Within rev-vdW-DF2, tetragonal Bi<sub>2</sub>Pd (I4/mmm, tetragonal) is found to have a net magnetization of 0.00 μ_B/atom. Within r2SCAN+SOC, tetragonal Al<sub>2</sub>FeCr<sub>3</sub> (P4mm, tetragonal) is found to have a magnetocrystalline anisotropy K of -0.46 MJ/m³, a magnetic anisotropy ΔE of -0.057 meV per magnetic atom and a spin contribution to the magnetization of 0.26 T. In experiments on unstrained InN (P63mc), the volume is 15.39 Å³/atom (diffraction). Within GFN1-xTB (tight binding), cubic InN (F-43m, cubic) (+0.8% biaxial strain in the (001) plane) is found to have a mean atomic volume of 17.5 A^3/atom. the beta-Sr<sub>2</sub>GeN<sub>2</sub>(001) surface (outermost layer Ge, subsurface SrN) was studied in r²SCAN, where its mean in-plane tensile surface stress equals 1.0 N/m. Ba2PtAu3Sn4 (P-4m2) was studied in r²SCAN, where its mean atomic volume equals 25.9 A^3/atom. Within r²SCAN, tetragonal PtRhLaSb<sub>2</sub> (P4/nmm, tetragonal) is found to have a NN Pt–Sb separation of 2.62 Å, a NN Rh–Sb separation of 2.66 Å and a NN La–Rh separation of 3.42 Å. orthorhombic ZnPt<sub>2</sub>La (Pmmn, orthorhombic) was studied in r²SCAN, where its (ρλ)_max (worst transport axis) equals 87.8 ×10⁻¹⁶ Ω m². crystalline WC on amorphous HfSiO4 with 7 O/nm² between them was studied in r²SCAN (remark: a learned potential made the glass), where its work function of the separated electrode equals 5.394 eV. Rb2CsKAg4S4 (C2/m) (+1% biaxial strain in the (100) plane) was studied in CHGNet 0.3.0 (machine-learned potential), where its ΔE vs. the undeformed cell equals 1.103 meV atom⁻¹ and its mean in-plane stress σ<sub>∥</sub> (positive = tensile) equals 0.604 GPa. Within r2SCAN+rVV10, C13H20Br2N4Ni (P-1) is found to have an energy above the convex hull of 164 meV atom⁻¹, a cohesion energy of 4.49 eV per atom and a D<sub>calc</sub> of 1.93 g cm⁻³. Within r²SCAN, the germanium-lanthanum pair (Ge<sub>Al</sub>–La<sub>Al</sub>) in alpha-Al<sub>2</sub>O<sub>3</sub> (R-3c, rhombohedral) is found to have a metastable ε(+/0) − E<sub>v</sub> of 5.28 eV, a metastable ε(0/-) − E<sub>v</sub> of 4.37 eV and a metastable ε(-/2-) − E<sub>v</sub> of 6.75 eV. Rb₂Rh₂US₆ (C2/m) was studied in r²SCAN, where its mean energy of the filled uranium 5f states measured from the valence band edge equals -0.67 eV, its number of electrons in occupied 3p states per S atom equals 4.5 and its mean energy of the filled sulfur 3p states measured from the valence band edge equals -3.50 eV. The (010) surface of Er2Al (Pnma) was studied in r²SCAN, where its surface energy γ equals 1.25 J/m2. orthorhombic SnZnAg<sub>2</sub>Ba (Imm2, orthorhombic) was studied in r²SCAN, where its density of states N(E) averaged over approximately E<sub>F</sub> ± 0.2 eV equals 0.329 states/eV per atom. Within r²SCAN, aluminum at the silicon position (Al<sub>Si</sub>) (site 7 of 10) in orthorhombic SnGeSi<sub>10</sub> (Pmm2, orthorhombic) (1 in 20) is found to have a calculated highest occupied to lowest unoccupied eigenvalue gap of 0.000 eV and a calculated largest gap near E<sub>F</sub> of 0.209 eV. Within r2SCAN+rVV10 shifted to the HSE06 gap, orthorhombic Rb<sub>6</sub>H<sub>4</sub>S (Cmcm, orthorhombic) is found to have a photon energy at which the direct absorption coefficient reaches 1 μm⁻¹ of 3.47 eV, a calculated absorption threshold measured from the band-gap energy of 0.06 eV, a photon energy at which the direct absorption coefficient reaches 10 μm⁻¹ of 3.98 eV, a direct absorption coefficient at 589 nm of 0.00 per μm and a photovoltaic efficiency limit of a 0.5 μm film from direct optical transitions of 1.1 %. Within r2SCAN+rVV10 with HSE06 band edges, F on Se's site in Zn2TeSe (Cm) (site 2a at 0.18 0 0.05, in the growth that favours it most) is found to have a ΔE<sub>f</sub>(q = +1) with the Fermi energy at the VBM of 0.43 eV, a ΔE<sub>f</sub>(q = 0) with the Fermi energy at the VBM of 2.17 eV and a ΔE<sub>f</sub>(q = -1) with the Fermi energy at the VBM of 3.03 eV. Ag2Au7 (P-31m) was studied in r²SCAN, where its mean atomic volume equals 17.5 A^3/atom. NbCuIn2 (P4/mmm) was studied in r²SCAN, where its abs. cross section per particle volume (small sphere in water, 400–700 nm) equals 11 μm²/μm³ and its abs. cross section per particle volume (small sphere in water, 700–1350 nm) equals 6.1 μm²/μm³. monoclinic NaAcTe<sub>2</sub>O<sub>6</sub> (C2/c, monoclinic) was studied in r²SCAN, where its number of electrons in occupied 5p states per Te atom equals 2.0, its mean energy of the filled tellurium 5p states measured from the valence band edge equals -4.09 eV, its number of electrons in occupied 2p states per O atom equals 4.9 and its mean energy of the filled oxygen 2p states measured from the valence band edge equals -2.32 eV. tetragonal InPtMg<sub>2</sub> (P4/mmm, tetragonal) was studied in r²SCAN, where its mean atomic volume equals 18.9 A^3/atom. tetragonal Zn<sub>5</sub>AgCo<sub>2</sub>Sc<sub>2</sub> (P4/mbm, tetragonal) was studied in r²SCAN, where its g(E<sub>F</sub>) equals 0.49 per eV per atom. monoclinic CuGe<sub>2</sub>P<sub>3</sub> (Cc, monoclinic) (temperature: 600, bands: hse06, carriers: electrons, doping: 19) was studied in phonons at Γ and the response to a field (r2SCAN), where its total (electronic + ionic) dielectric constant passed to AMSET equals 17.2 and its ħω_po equals 36 meV. Valence-band holes in monoclinic Hf<sub>3</sub>Ba<sub>2</sub>O<sub>8</sub> (C2/m, monoclinic) was studied in HSE06+SOC, where its Seebeck coefficient at 900 K and a carrier concentration of 1e+18 cm⁻³ equals 846 μV/K, its Seebeck coefficient at 900 K and a carrier concentration of 1e+19 cm⁻³ equals 648 μV/K, its Seebeck coefficient at 900 K and a carrier concentration of 1e+20 cm⁻³ equals 449 μV/K and its Seebeck coefficient at 900 K and a carrier concentration of 1e+21 cm⁻³ equals 250 μV/K. Within r2SCAN+SOC, rhombohedral InCuS<sub>2</sub> (R3m, rhombohedral) (remark: The undoped crystal's own electrons and holes change the coefficient by 10 μV/K or more up to 10²⁰ per cm³ at 300 K, up to 10²⁰ at 600 K and up to 10²¹ at 900 K, and the second set's often at heavier doping and lower temperature too. Those values, of which some even have their sign reversed, hang on the overlap, and on giving electrons and holes the same relaxation time. r2SCAN can close a real gap. HSE06 gives these bands a gap of 0.02 eV) is found to have a ratio of electrical conductivity to relaxation time at 300 K without doping of 6.1 ×10¹⁸ per Ω m s, a ratio of electrical conductivity to relaxation time at 600 K without doping of 11 ×10¹⁸ per Ω m s and a ratio of electrical conductivity to relaxation time at 900 K without doping of 17 ×10¹⁸ per Ω m s. Within r2SCAN+rVV10, trigonal LuNaP<sub>2</sub>Se<sub>6</sub> (P-31c, trigonal) is found to have an electron DOS effective mass of 4.4 mₑ, a conduction band effective density of states N<sub>c</sub> at 300 K of 2.3e+20 cm^-3, an energy of the next conduction band above the lowest one of 0.00 eV, an effective hole mass of 2.7 mₑ, a density-of-states mass m<sub>d</sub>* for holes of 6.9 mₑ and a N<sub>v</sub> at 300 K of 4.5e+20 cm^-3. monoclinic Sc<sub>2</sub>Ag<sub>2</sub>CeS<sub>6</sub> (C2/m, monoclinic) was studied in r²SCAN, where its mean atomic volume equals 22.1 A^3/atom. tetragonal Y<sub>5</sub>GeSe<sub>4</sub> (I4/m, tetragonal) was studied in r²SCAN, where its avg. Bader vol. (Y) equals 16.1 Å3, its avg. Bader vol. (Ge) equals 34.5 Å3 and its avg. Bader vol. (Se) equals 32.0 Å3. cubic PuInK<sub>2</sub>O<sub>6</sub> (Fm-3m, cubic) was studied in HSE, where its calculated E<sub>gap</sub> equals 2.77 eV. ZnInAlTe2Se2 (P1) was studied in r2SCAN and r2SCAN+rVV10, where its largest linear electro-optic coefficient equals 6.01 pm/V, its max. electro-optic FOM (n³r) equals 117 pm/V and its largest n³r divided by the dielectric constant along the field equals 11.2 pm/V. Within r²SCAN, Ca6Mg5Zn (Cmmm) is found to have an elastic tensor component C<sub>44</sub> of 28.8 GPa, an elastic tensor component C<sub>55</sub> of 28.5 GPa and an elastic tensor component C<sub>66</sub> of 6.5 GPa. Within r2SCAN+rVV10 with HSE06 band edges, a cadmium-on-indium antisite defect (Cd<sub>In</sub>) in rhombohedral InCdPS (R3m, rhombohedral) (in the growth that favours it most) is found to have a ΔE<sub>f</sub>(q = 0) with the Fermi energy at the VBM of 1.36 eV and a ΔE<sub>f</sub>(q = -1) with the Fermi energy at the VBM of 1.42 eV.